Compound; Space group; System; Method; Remark; Result; measured
Mo3Ag; No. 65; -; PBEsol; -; "a-axis lattice constant 3.173 Å; unit-cell parameter b 4.348 Å; lattice parameter c 9.067 Å; volumetric mass density 10.51 g/cm3; mean NN distance 2.691 Å"; -
Li2PbGeS4; I-42m; -; PBE; -; "volumetric mass density 4.10 g/cm3; E_hull (compound itself excluded from the hull) -8 meV atom⁻¹; cohesion energy 3.59 eV/atom"; density = 4.244 g/cm³ (tetragonal, 173 K, calculated from X-ray cell)
beta-KBiP2Se6; -; -; r²SCAN+rVV10; -; calculated Eg^dir 2.15 eV; -
MgAlSi; No. 129; -; r2SCAN; -; "average DOS within approximately ±0.2 eV of the Fermi level 0.346 states/eV per atom; directionally averaged bare plasma frequency 6.988 eV; free-carrier plasma energy in the ab plane 7.842 eV; unscreened plasma frequency along c 4.849 eV; bulk resistivity × MFP, directional mean 10.48 10⁻¹⁶ Ω m²; basal-plane ρλ 8.565 10⁻¹⁶ Ω m²"; -
Cs3KH4; No. 221; -; LDA; -; enthalpy of formation -0.28 eV/atom; -
HgCdAsBr; No. 24; -; r2SCAN; -; "hole effective mass in the lightest direction 0.93 m0; highest hole effective mass in any crystal direction 2.15 m0; valence-band DOS effective mass 1.36 m0; VB1–VB2 splitting at the VBM 1.03 eV; closest approach in energy of the top valence band to the next lower band around the VBM 0.64 eV; magnitude of the exchange splitting of the valence band edge 0.00 eV"; -
zinc-blende SiC; -; +4.5% biaxial strain in the (110) plane; PBEsol on HSE06 bands with spin–orbit coupling; -; "orientation-averaged electron mobility at 300 K 1416 cm² V⁻¹ s⁻¹; mean μe in the strained plane at 300 K 1455 cm² V⁻¹ s⁻¹; electron drift mobility at 300 K, perpendicular to the strain plane 1339 cm² V⁻¹ s⁻¹; one-third of the trace of the hole mobility tensor at 300 K 355.1 cm² V⁻¹ s⁻¹; average hole mobility in the strained plane at 300 K 147.5 cm² V⁻¹ s⁻¹; hole mobility perpendicular to the strained plane at 300 K 770.2 cm² V⁻¹ s⁻¹"; unstrained SiC (3C, F-43m): electron mobility = 1000 cm²/(V s) (low field), hole mobility = 40 cm²/(V s) (300 K, maximum)
NaMn2O4; No. 10; -; r²SCAN+U; -; V/N 12.2 Å^3/atom; -
CsMnF4; No. 127; -; r2SCAN; -; V/N 16.9 Å^3/atom; CsMnF4 (P4/nmm): volume = 16.66 Å³/atom (diffraction)
PtCuAl; No. 44; -; LDA; -; enthalpy of formation -0.61 eV/atom; -
Co2PdSi6; P-3m1; -; PBE; doubtful: it includes the strain energy of another functional's geometry; enthalpy of formation -0.38 eV/atom; -
ScAgHg2; Fm-3m; -; PBEsol with the coupling to phonons; -; γ 6.56 mJ/(mol K²); -
GeSiO4; C2; +0.8% biaxial strain in the (001) plane; LDA; doubtful; orientationally averaged effective hole mass (harmonic average) 3.247 m0; -
Mg4Zn4S5Se3; No. 160; -; SevenNet-0 (machine-learned potential); -; min. optical phonon freq. at Γ (imag. as negative) 27.54 1/cm; -
CdAl2SnSb4; No. 121; -; r²SCAN+rVV10; -; V/N 31.6 Å^3/atom; -
MnHfO4; P2/c; -; r²SCAN+U; -; "largest atom-resolved magnetic moment 2.54 μB; spontaneous magnetization 0.00 T; FM stabilisation energy against the most favourable competing order -22 meV per magnetic atom"; -
Y2IClO6; No. 1; element: I; a learned potential, harmonic, on a structure that the potential relaxed and DFT didn't; -; "wavenumber of the lowest-lying q = 0 optical phonon computed with an ML potential (negative for an unstable mode) 12 1/cm; highest zone-centre mode wavenumber from an ML force field neglecting LO/TO splitting 814 1/cm; phonon ω_min over cell-doubling q (ML potential, < 0 if imaginary) 23 1/cm; most negative phonon frequency (MLIP, 0 if no imaginary modes) 0 1/cm; highest phonon wavenumber calculated with a machine-learning force field 849 1/cm; average phonon frequency from a machine-learning interatomic potential 362 1/cm"; -
ω-Ti; -; -1% uniaxial strain along [1-100]; PET-OMAD-S (machine-learned potential); -; V/N 16.4 Å^3/atom; unstrained Ti (P63/mmc): volume = 17.66 Å³/atom (diffraction)
Ti3AlO6; No. 146; -; PBEsol; -; "volumetric mass density 4.514 g/cm3; mean NN distance 1.937 Å; a-axis lattice constant 4.987 Å; lattice parameter c 13.66 Å; mean Al–neighbor distance (6 nearest neighbors) 1.919 Å; mean Ti–neighbor distance (6 nearest neighbors) 2.033 Å"; -
spinel CdIn2O4; Fd-3m; -; r²SCAN+rVV10; -; "volumetric mass density 6.99 g/cm3; E_hull (compound itself excluded from the hull) -7 meV atom⁻¹; cohesion energy 4.32 eV/atom"; density = 6.92 g/cm³ (spinel, powder)
(NH4)2(Br2)Br2; No. 139; -; r²SCAN+rVV10; -; "volumetric mass density 2.53 g/cm3; E_hull (compound itself excluded from the hull) 23 meV atom⁻¹; cohesion energy 2.93 eV/atom"; -
BaCa3Zr4O12; R3; -; GW (G₀W₀@r²SCAN); -; calculated band gap 6.27 eV; -
Cs3CrF5; No. 123; -; r²SCAN+U; -; V/N 25.5 Å^3/atom; -
half-Heusler MgNiSb; No. 216; -; r2SCAN; -; "lowest plasma energy ħω_p over all polarisations 5.88 eV; solar-weighted absorptance of a planar surface 45 %; localized surface plasmon resonance quality factor −ε1/ε2 at 633 nm 0.39; power reflection coefficient at 633 nm 43 %; visible light transmission (VLT) at 10 nm film thickness 76 %; reflectance difference between polarizations at 633 nm 0 points"; -
(110)-oriented AlSb surface; No. 63; 16.7 Å film; PBE; -; WF 4.64 eV; AlSb (F-43m): work function = 4.86 eV (single crystal, (110) face, p-type, cleaved facet)
EuGe2-type CaSi2; No. 164; -; PET-OMat-S (machine-learned potential); without LO-TO splitting; highest-frequency Γ mode without LO–TO splitting 433 1/cm; CaSi2 (layered Zintl phase, R-3m): highest zone-centre phonon = 415 cm⁻¹ (powder, Raman spectroscopy)
body-centered tetragonal In; -; -; PBEsol; -; "average DOS within approximately ±0.2 eV of the Fermi level 0.452 states/eV per atom; average vF 15.23 10⁵ m/s; Hill shear modulus 4.32 GPa; Young's modulus (Voigt–Reuss–Hill average) 12.54 GPa; C11 49.35 GPa; C12 39.85 GPa"; shear modulus = 3.68 GPa (A6), Young's modulus = 11 GPa (293 K), C11 = 44.5 GPa (single crystal, 293 K), C12 = 40 GPa (single crystal)
LiIr2O6; C2/c; -; r2SCAN; -; "volumetric mass density 6.93 g/cm3; cohesion energy 4.54 eV/atom; total DOS at the Fermi energy 0.31 per eV per atom"; -
BP; No. 164; -; r2SCAN; -; enthalpy of formation -0.39 eV/atom; BP (cubic, F-43m): formation enthalpy = -27.6 kcal/mol, or -0.598 eV/atom (298 K)
(111)-oriented Mg3P2 surface; No. 224; 3.5 Å film; PBE0@PBE; -; calculated band gap 2.76 eV; bulk Mg3P2 (Ia-3): band gap = 1.6 eV (approximate value)
D022 VAl3; -; +2% biaxial strain in the (001) plane; PBE; doubtful; average DOS within approximately ±0.2 eV of the Fermi level 0.218 states/eV per atom; -
CsAu; No. 221; +2.4% biaxial strain in the (110) plane; TASK; -; orientationally averaged effective hole mass (harmonic average) 0.273 m0; -